In the gas phase, Rh has an ionization potential of 7.46 eV as a free atom. For Np, the ionization potential is 6.27 eV. The measured ionization potential of V is 6.75 eV. The element He has an ionization potential of 24.59 eV.